{"compound": "hexagonal intermetallic Tm₂In", "space_group": "P6₃/mmc", "system": "at 3 GPa", "method": "PBEsol", "volume [Å³/atom]": 25.6, "lab value": "Tm2In (P63/mmc) at ambient pressure: volume = 26.58 Å³/atom (diffraction)"}
{"compound": "monoclinic hafnium zirconium nitride Hf₂Zr₂N₃", "space_group": "C2/m", "method": "r2SCAN", "plasma frequency [eV]": 4.07, "rms Fermi velocity [×10⁵ m/s]": 5.03, "resistivity times mean free path [×10⁻¹⁶ Ω m²]": 15.8, "lowest plasma frequency [eV]": 3.63, "highest plasma frequency [eV]": 4.62, "resistivity times mean free path along best axis [×10⁻¹⁶ Ω m²]": 12.4}
{"compound": "trigonal intermetallic Ni₃Pt₂Sn₄", "space_group": "P3m1", "method": "r2SCAN", "elastic constant (C11) [GPa]": 211, "elastic constant (C12) [GPa]": 121, "elastic constant (C13) [GPa]": 84.8, "elastic constant (C33) [GPa]": 261, "elastic constant (C44) [GPa]": 58.1, "elastic constant (C14) [GPa]": -5.8}
{"compound": "Y2PtZrO6", "space_group": "Cm", "method": "r2SCAN", "shear modulus [GPa]": 64, "Young's modulus [GPa]": 171}
{"compound": "Y4PBr6", "space_group": "Pbam", "method": "r²SCAN+rVV10", "mean Bader charge (Y) [e]": 1.77, "mean Bader charge (P) [e]": -2.39, "mean Bader charge (Br) [e]": -0.78}
{"compound": "amorphous Al3O3N", "system": "Ni on Al's site, mean over sites", "method": "HSE06", "remark": "this method failed its lab check in oxides; a learned potential made the glass; the carrier often lies away from the defect", "transition level above valence band (+1/0) [eV]": 0.80, "transition level below conduction band (+1/0) [eV]": 3.77}
{"compound": "NZP-type SrZr₄(PO₄)₆", "system": "Zrᵢ center, in the growth that favours it most", "method": "r²SCAN with HSE06 band edges", "remark": "further charges may be stable", "formation energy with Fermi level in mid gap [eV]": 2.93}
{"compound": "monoclinic zirconium cobalt silicide Zr₃Co₂Si₇", "space_group": "P2/m", "method": "r2SCAN", "interband ε2 (3 eV)": 17, "interband ε2 (5 eV)": 13}
{"compound": "tetragonal F5 O1 Rb2 Sb1", "space_group": "I4mm", "method": "r2SCAN", "energy above hull [meV/atom]": 27, "cohesive energy [eV/atom]": 3.88, "density [g/cm³]": 3.94, "formation energy with spin-orbit coupling [eV/atom]": -2.620}
{"compound": "Sb2S3", "space_group": "C2/m", "system": "at 300 K", "method": "r²SCAN+rVV10", "lattice thermal conductivity (b) [W/(m K)]": 3.2, "lab value": "Sb2S3 (Pnma): thermal conductivity = 1.3 W/(m K) (300 K)"}
{"compound": "ErFe2Si2", "space_group": "I4/mmm", "method": "r2SCAN", "mean spins with what they induce (Fe) [μB]": 2.49}
{"compound": "Rh (111) on top of rhombohedral MoB2-structured MoB₂ (101̄4)", "method": "r²SCAN+rVV10", "remark": "this method failed its lab check", "work of separation [J/m²]": 4.27, "work of adhesion (at most twice the metal's surface energy) [J/m²]": 4.27, "contact angle [degrees]": 53}
{"compound": "monoclinic intermetallic Ba₂AgAu₆Sn", "space_group": "C2/m", "method": "r2SCAN", "formation energy [eV/atom]": -0.48}
{"compound": "tetragonal iron scandium bromide FeSc₄Br₅", "space_group": "P4₂/nnm", "method": "r²SCAN+rVV10", "formation energy [eV/atom]": -1.41}
{"compound": "amorphous Zr87Sc13 oxynitride with 49% N", "method": "r²SCAN+rVV10", "remark": "a learned potential made the glass", "Cahill-Pohl minimum thermal conductivity at 300 K [W/(m K)]": 1.0, "Cahill-Pohl minimum thermal conductivity at high temperature [W/(m K)]": 1.2, "longitudinal speed of sound [km/s]": 6.05, "transverse speed of sound [km/s]": 3.14}
{"compound": "monoclinic C₁₈H₈N₄O₂", "space_group": "P2₁/c", "system": "at 1 GPa", "method": "rVV10", "remark": "without LO-TO splitting", "highest zone-center phonon frequency [cm-1]": 3144}
{"compound": "Cs2Sr2NpS6", "space_group": "C2/m", "method": "r²SCAN+rVV10", "sizes of spin moments (with spin-orbit coupling, Np) [μB]": 1.49}
{"compound": "hexagonal Al3 Co1 Cu1 Ni1 Zr3", "space_group": "P6̄", "method": "r2SCAN", "net magnetic moment [μB/atom]": 0.00}
{"compound": "tetragonal intermetallic Cr₂Mn₃Al", "space_group": "P4/mmm", "system": "at 7.5 GPa", "method": "r2SCAN", "change in volume [%]": -2.759}
{"compound": "monoclinic Be3 Pb1 S1 Se2 Te1", "space_group": "Cm", "method": "r2SCAN", "lowest optical phonon at the zone centre (negative if imaginary) [cm⁻¹]": 77.03, "mean electronic relative permittivity": 7.877, "long-wavelength refractive index (mean over directions)": 2.807}
{"compound": "orthorhombic Cl1 Se1 Y1", "space_group": "Pmmn", "method": "r²SCAN+rVV10", "energy above hull [meV/atom]": 11, "cohesive energy [eV/atom]": 5.20, "density [g/cm³]": 3.94}
{"compound": "wurtzite GaN", "space_group": "P63mc", "system": "As on N's site next to Ca on Ga's site", "method": "HSE06", "remark": "As_N–Ca_Ga can rearrange into a lower defect", "binding energy (positive if they attract) (Fermi level at mid-gap) [eV]": -0.41, "binding energy (positive if they attract) (Fermi level at the conduction band's bottom) [eV]": -0.41, "binding energy (positive if they attract) (between neutral defects) [eV]": 0.39}
{"compound": "tetragonal zinc beryllium selenide Zn₃BeSe₄", "space_group": "I4̄2m", "system": "at 600 K", "method": "r2SCAN", "cubic forces at classical thermal displacements percent of harmonic": 28, "four phonon percent of heat carrying phonons scattering": 23, "tunnelling percent of conductivity": 2}
{"compound": "tetragonal magnesium cadmium zinc oxide Mg₂CdZnO₄", "space_group": "I4̄2m", "method": "GW (G₀W₀@r²SCAN)", "theoretical least direct gap [eV]": 3.64, "quasiparticle weight at valence top": 0.76, "quasiparticle weight at conduction bottom": 0.82, "theoretical band gap with spin-orbit coupling [eV]": 3.63, "theoretical least direct gap with spin-orbit coupling [eV]": 3.63}
{"compound": "tetragonal intermetallic CuSn₂", "space_group": "I4/mcm", "system": "on the lattice of AgSn2", "method": "PBEsol", "lowest optical phonon at the zone centre (negative if imaginary) [cm⁻¹]": 40.86}
{"compound": "tetragonal H4 O9 P2 V1", "space_group": "P4/ncc", "method": "r²SCAN+U", "theoretical band gap [eV]": 2.45}
{"compound": "rhombohedral Ag4 Sb3 Se8", "space_group": "R3̄m", "method": "r²SCAN+rVV10", "absorption of a small sphere in water (400 to 700 nm) [μm²/μm³]": 7.5, "absorption of a small sphere in water (700 to 1350 nm) [μm²/μm³]": 6.3}
{"compound": "triclinic barium iron tin fluoride BaFeSn₂F₈", "space_group": "P1̄", "method": "r²SCAN+U", "electron mass (at 20° from the normal to the ac plane) [m_e]": 0.73, "electron mass (at 14° from [1−11]) [m_e]": 0.85, "electron mass (at 18° from [10−1]) [m_e]": 4.4}
{"compound": "orthorhombic Ge1 Mg2 N4 Ti1", "space_group": "Pmn2₁", "method": "r2SCAN", "gap slope with pressure [meV/GPa]": 17.8, "theoretical gap slope with log volume [eV]": -2.74, "theoretical least direct gap slope with log volume [eV]": -2.81, "hydrostatic bulk modulus [GPa]": 153}
{"compound": "trigonal potassium lead lanthanum bromide KPbLaBr₆", "space_group": "P3̄1c", "method": "r²SCAN+rVV10 shifted to the HSE06 gap", "refractive index at long wavelengths": 1.83, "electronic permittivity": 3.35, "refractive index at 589 nm": 1.88, "birefringence at long wavelengths": 0.041, "birefringence at 589 nm": 0.047, "Abbe number": 26}
{"compound": "cubic barium holmium ruthenium oxide Ba₂HoRuO₆", "space_group": "Fm3̄m", "system": "at 300 K", "method": "r2SCAN", "frequency below which heat is carried in 100 nm grains (50%) [cm-1]": 124, "frequency below which heat is carried in 100 nm grains (90%) [cm-1]": 222}
{"compound": "UHCl6", "space_group": "P-1", "method": "r²SCAN+rVV10", "formation energy [eV/atom]": -1.62}